First-principles data

With r2SCAN + SOC, we obtain for the beryllium tin chloride BeSnCl$_4$ (space group Pmn2$_1$) an E$_g$ (r2SCAN+SOC) of 3.21 eV. Calculations on the strontium lanthanum selenide SrLa$_2$Se$_4$ (space group Cmcm) with r2SCAN + SOC yield an E$_g$ (r2SCAN+SOC) of 1.60 eV. With r2SCAN + SOC, we obtain for CsMgCl$_3$·6H$_2$O (space group C2/c) an E$_g$ (r2SCAN+SOC) of 5.53 eV. Calculations on KSr$_2$IO$_6$ (space group P2$_1$/c) with r2SCAN + SOC yield an E$_g$ (r2SCAN+SOC) of 3.53 eV. With r2SCAN + SOC, we obtain for GeSi (space group P21) an E$_g$ (r2SCAN+SOC) of 0.62 eV. In the lab, Si0.5Ge0.5 (alloy, amorphous) shows an optical gap of 1.43 eV (film, hydrogenated a-Si,Ge:H, about 50 at.% Ge, magnetron sputtered, Tauc plot). With r2SCAN + SOC, we obtain for the cesium cerium tungsten oxide Cs$_2$CeW$_3$O$_{12}$ (space group R-3m) an E$_g$ (r2SCAN+SOC) of 2.01 eV. Calculations on C$_6$H$_{16}$Br$_4$N$_2$Pb (space group P2$_1$/c) with r2SCAN + SOC yield an E$_g$ (r2SCAN+SOC) of 2.22 eV. Calculations on K2ZnSi (space group Cmcm) with r2SCAN + SOC yield an E$_g$ (r2SCAN+SOC) of 0.54 eV. With r2SCAN + SOC, we obtain for SrNb2V2O11 (space group Cm) an E$_g$ (r2SCAN+SOC) of 2.71 eV. Experimentally, SrNb2V2O11 (Cm) has a band gap of 2.01 eV (powder, UV-vis diffuse reflectance). Calculations on Lu(OH)$_2$Br (space group P2$_1$/m) with r2SCAN + SOC yield an E$_g$ (r2SCAN+SOC) of 4.39 eV. With r2SCAN + SOC, we obtain for PtPS (space group Pbcn) an E$_g$ (r2SCAN+SOC) of 1.69 eV. Calculations on CdBO$_2$(OH) (space group P2$_1$/c) with r2SCAN + SOC yield an E$_g$ (r2SCAN+SOC) of 3.41 eV.